When bismuth tantalate (BiTaO₄) (P1̄) is calculated with r2SCAN+rVV10, the calculated bandgap is 3.29 eV. Measurements on it find a band gap of 2.77 eV (powder, UV-visible diffuse reflectance).
When K2Ti8O17 (C2/m) is calculated with HSE, the calculated bandgap is 4.52 eV.
When Ba1 K1 O4 V1 (Pnma) is calculated with G0W0 with spin-orbit coupling, the calculated bandgap is 6.68 eV.
We ran HSE on Ge1 Si1 (R3̄m) and found that its calculated bandgap is 0.84 eV. In the lab, Si0.5Ge0.5 (alloy, amorphous) shows an optical gap of 1.43 eV (film, hydrogenated a-Si,Ge:H, about 50 at.% Ge, magnetron sputtered, Tauc plot).
We ran r2SCAN+U on NaBiCoF6 (P-31c) and found that its calculated bandgap is 4.01 eV.
We ran HSE on As1 Ce1 Cl2 Cs2 S3 (Pnma) and found that its calculated bandgap is 3.02 eV.
We ran HSE on In1 Mn2 Rh1 (F4̄3m) (remark: not the ground state) and found that its calculated bandgap is 0.00 eV.
When As1 C1 Fe1 Li1 O7 (P1) is calculated with HSE, the calculated bandgap is 1.43 eV.
When Si2SO3 (C2) is calculated with mTASK, the calculated bandgap is 7.76 eV.
When Mn5Ni8Sn3 (Pm-3m) is calculated with r²SCAN, the calculated bandgap is 0.00 eV.
When Sn2GeSi (P-4m2) (at 2 GPa) is calculated with GGA-PBEsol (remark: doubtful: the gap is so narrow that the bands may be crossed or inverted), the calculated bandgap is 0.04 eV.
We ran HSE on Cd5 S2 Te4 Zn1 (P3m1) and found that its calculated bandgap is 1.06 eV.
We ran r²SCAN on Ir5 Pt1 (P4/mmm) and found that its calculated bandgap is 0.00 eV.
When C₆H₂CdN₂O₄ (P2₁/c) is calculated with HSE, the calculated bandgap is 3.62 eV.
When F7 Sr1 V1 (P2₁/m) is calculated with HSE, the calculated bandgap is 4.23 eV.
When CsYZnTe3 (Cmcm) is calculated with evGW0, the calculated bandgap is 2.95 eV.
When LiSr3TaO6 (R-3c) is calculated with GW (G0W0 from r2SCAN), the calculated bandgap is 6.12 eV.
We ran HSE on Se4 Ti1 W1 (P2/m) and found that its calculated bandgap is 0.00 eV.
We ran HSE on B2 Ru3 Sc1 (P6/mmm) (with the lattice vectors of LuRu₃B₂) and found that its calculated bandgap is 0.00 eV.
When F3 Fr1 Pb1 (R3m) is calculated with HSE, the calculated bandgap is 4.25 eV.
When Ag1 Li1 S1 (Fddd) is calculated with HSE, the calculated bandgap is 2.23 eV.
When Ge1 Se2 Zn1 (P3m1) is calculated with HSE, the calculated bandgap is 1.65 eV.
When Ni2AgSn4 (C2/m) is calculated with HSE, the calculated bandgap is 0.00 eV.
When Ag1 F6 Ti1 Tl1 (P3) is calculated with r²SCAN, the calculated bandgap is 3.39 eV.
When Bi1 Br2 O2 Pm1 (P4mm) is calculated with HSE (remark: 4f levels left out), the calculated bandgap is 3.18 eV.
We ran r²SCAN on Cd1 Pb2 Sn1 Te4 (P4mm) (under biaxial strain of -1.6% in the (110) plane) and found that its calculated bandgap is 0.00 eV.
When Na2 O1 S2 Ti1 (P2₁/c) is calculated with HSE, the calculated bandgap is 3.65 eV.
When AuPS4 (P-1) is calculated with DD-RSH-CAM with spin-orbit coupling, the calculated bandgap is 2.32 eV.
When manganese chromate (MnCrO₄) (P2/c) is calculated with r2SCAN+U, the calculated bandgap is 0.00 eV.
When the (0001) surface of Rh2NiAl4 (R-3m) (13.3 Å film) is calculated with HSEsol, the calculated bandgap is 0.00 eV.
We ran HSE on Al1 In2 N5 Sc2 (R3̄m) (P = 4.5 GPa) and found that its calculated bandgap is 2.58 eV.
When Br2 K4 O1 (I4/mmm) is calculated with GGA-PBEsol, the calculated bandgap is 1.00 eV.